Simulation summary

* YGa$_{3}$B$_{4}$O$_{12}$ (R32), temperature: 300: PET-MAD, anharmonic (SCPH), at 300 K, on a structure that the potential relaxed and DFT didn't volume at 300 K by SCPH in a learned potential 9.67 Å³ per atom, vibrational entropy at 300 K by SCPH in a learned potential 284 J/(mol K)
* La5AgS8 (I-4), temperature: 300: PET-MAD, anharmonic (SCPH), at 300 K, on a structure that the potential relaxed and DFT didn't volume at 300 K by SCPH in a learned potential 24.32 Å³ per atom, vibrational entropy at 300 K by SCPH in a learned potential 515 J/(mol K)
* MgCdI$_{4}$ (I-4), temperature: 300: PET-OMat, anharmonic (SCPH), at 300 K, on a structure that the potential relaxed and DFT didn't volume at 300 K by SCPH in a learned potential 49.72 Å³ per atom, vibrational entropy at 300 K by SCPH in a learned potential 322.8 J/(mol K)
* Ca$_{2}$Ge (Pnma), temperature: 300: PET-OMAD, anharmonic (SCPH), at 300 K, on a structure that the potential relaxed and DFT didn't volume at 300 K by SCPH in a learned potential 27.30 Å³ per atom, vibrational entropy at 300 K by SCPH in a learned potential 109.8 J/(mol K); vs expt.: Ca2Ge (P63mc): volume 31.39 Å³/atom (diffraction)
* Ba3SrO4 (Pm-3m), temperature: 300: PET-MAD, anharmonic (SCPH), at 300 K, on a structure that the potential relaxed and DFT didn't volume at 300 K by SCPH in a learned potential 20.65 Å³ per atom, vibrational entropy at 300 K by SCPH in a learned potential 272.0 J/(mol K)
* chalcopyrite CuGaS2 (I-42d), temperature: 300: PET-OMat, anharmonic (SCPH), at 300 K, on a structure that the potential relaxed and DFT didn't volume at 300 K by SCPH in a learned potential 19.32 Å³ per atom, vibrational entropy at 300 K by SCPH in a learned potential 122.4 J/(mol K); vs expt.: volume 18.72 Å³/atom (diffraction)
* MnGaO$_{3}$ (P-1), temperature: 300: PET-OMat, anharmonic (SCPH), at 300 K, on a structure that the potential relaxed and DFT didn't volume at 300 K by SCPH in a learned potential 11.58 Å³ per atom, vibrational entropy at 300 K by SCPH in a learned potential 92.5 J/(mol K)
* CaCd(CN2)2 (R-3m), temperature: 300: PET-OMAD, anharmonic (SCPH), at 300 K, on a structure that the potential relaxed and DFT didn't volume at 300 K by SCPH in a learned potential 13.82 Å³ per atom, vibrational entropy at 300 K by SCPH in a learned potential 156.8 J/(mol K)